{"compound": "PtTe3", "space_group": "#123", "method": "r2SCAN", "volume [Å³ per atom]": 26}
{"compound": "Mg5S4Te", "space_group": "#82", "method": "r2SCAN", "volume [Å³ per atom]": 25}
{"compound": "Sn2O3", "space_group": "#14", "method": "r2SCAN+rVV10", "volume [Å³ per atom]": 14}
{"compound": "In5Au3Cu3Pd", "space_group": "#156", "method": "HSE06", "volume [Å³ per atom]": 20}
{"compound": "InCdPd10", "space_group": "#12", "method": "HSE06", "volume [Å³ per atom]": 16}
{"compound": "CsHB2P2O9", "space_group": "#14", "method": "r2SCAN", "volume [Å³ per atom]": 13}
{"compound": "CsCaH2F", "space_group": "P4/mmm", "method": "r2SCAN", "volume [Å³ per atom]": 19}
{"compound": "La2CoIr5Rh4", "space_group": "Immm", "method": "PBEsol", "volume [Å³ per atom]": 17}
{"compound": "InLaSe2", "space_group": "#6", "method": "optB88-vdW", "volume [Å³ per atom]": 27}
{"compound": "Cd4Sb2Te", "space_group": "#139", "method": "WC", "volume [Å³ per atom]": 32}
{"compound": "GaInYSc", "space_group": "#99", "method": "r2SCAN", "volume [Å³ per atom]": 22}
{"compound": "Bi8AgBa4", "space_group": "#25", "method": "r2SCAN+rVV10", "volume [Å³ per atom]": 35}
{"compound": "Bi8Ag7TlF32", "space_group": "#123", "method": "r2SCAN0", "volume [Å³ per atom]": 15}
{"compound": "Be17P7N3S2", "space_group": "#150", "method": "r2SCAN", "volume [Å³ per atom]": 12}
{"compound": "TiMnCl6", "space_group": "#162", "method": "r2SCAN+U+rVV10", "volume [Å³ per atom]": 25}
{"compound": "In4Ag3Ni5", "space_group": "#156", "system": "uniaxially strained by +3% along [11-20]", "method": "PBEsol", "volume [Å³ per atom]": 15}
{"compound": "GaIn5S8", "space_group": "#82", "system": "under an applied pressure of 8 GPa", "method": "HSE06", "volume [Å³ per atom]": 19}
{"compound": "Co3Sc2Si", "space_group": "#194", "method": "r2SCAN", "volume [Å³ per atom]": 14, "experiment": "volume = 13.96 Å³/atom (diffraction)"}
{"compound": "Gd4N2S3", "space_group": "#12", "method": "r2SCAN", "volume [Å³ per atom]": 22}
{"compound": "Y10PN", "space_group": "#10", "method": "HISS", "volume [Å³ per atom]": 30}
{"compound": "Cd8Se3Te5", "space_group": "P3m1", "method": "PBEsol", "volume [Å³ per atom]": 32}
{"compound": "C7H12N4O5", "space_group": "#4", "method": "r2SCAN+rVV10", "volume [Å³ per atom]": 8}
{"compound": "InRh5Zr2", "space_group": "#55", "method": "r2SCAN", "volume [Å³ per atom]": 16}
{"compound": "C22H20Mn2N4O12P2", "space_group": "#2", "method": "r2SCAN+rVV10", "volume [Å³ per atom]": 10}